r²SCAN predicts that Ge2MgO8Sr3 (P21/c) has an atomic volume of 13.6 Å3/atom.
As measured, Fe (Im-3m) has a saturation moment per atom of 2.22 μB (bulk). WC gives iron (Fe) (Im-3m) a magnetic moment of 2.02 μB/atom.
r2SCAN+rVV10 gives H4InLi (I41/a) a magnetic moment of 0.00 μB/atom.
HSE06@PBE gives InTaO4 (Cmc21) a computed energy gap of 3.55 eV.
In experiments on SbOCl (P21/c), the volume is 22.66 Å³/atom (diffraction). r2SCAN+D4 predicts that SbOCl (P21/m) has an atomic volume of 22.4 Å3/atom.
r2SCAN with independent particles and HSE06's gap, at long wavelengths gives K4ZrSe4 (P-43m) a static birefringence Δn (IPA) of 0.000 and a zero-frequency IPA refractive index n(0) of 2.01.
Measurements on unstrained SnS2 (P-3m1) find a smallest direct gap of 2.88 eV (optical measurement). GW (G0W0 from PBE) gives 2H-SnS2 (P-3m1) (-0.8% biaxial strain in the (0001) plane) a computed lowest direct band-gap energy E_dir of 2.765 eV.
r²SCAN gives Ag2AlSc (Fm-3m) a magnetic moment of 0.00 μB/atom.
r2SCAN+rVV10 gives H3K2Pd (P4/mmm) a density of 2.49 g/cm³, a signed distance to the hull of all other phases (positive above) of 35 meV per atom and a crystal binding energy relative to isolated atoms of 2.51 eV atom⁻¹.
r²SCAN predicts that CrB-type tantalum monoboride has a lowest zone-center optical phonon frequency (negative if imaginary) of 167.5 cm^-1.
r²SCAN predicts that As4CuGaSi2 (I-42m) has an atomic volume of 21.1 Å3/atom.
a fit to the RPA's screening (on r2SCAN's bands) gives calcium stannate (CaSnO3) (Pnma) an inverse screening length of 1.44 Å⁻¹.
PET-OMat-S (machine-learned potential) gives Co3NiAl4 (R3) a lowest zone-center optical phonon frequency (negative if imaginary) of 132.3 cm^-1.
r2SCAN+U predicts that K2WReO6 (Fm-3m) has a magnetic moment of 0.00 μB/atom.
r²SCAN gives CIr2S (P63/mmc) a formation enthalpy of 0.71 eV atom⁻¹.
As measured, Ti (P63/mmc) has a density of 4.5 g/cm³ (298 K). As measured, Ti (fcc, Fm-3m) has a = 4.116 Å (film, nanostructure, nanocrystalline, ECR plasma sputtered on NaCl, X-ray and electron diffraction). r²SCAN gives titanium (Ti) (Fm-3m) a lattice constant a of 4.111 Å, a density of 4.576 g/cm³, a mean distance to the closest neighbouring atom of 2.907 Å and a minimum Ti–neighbor distance d_min of 2.907 Å.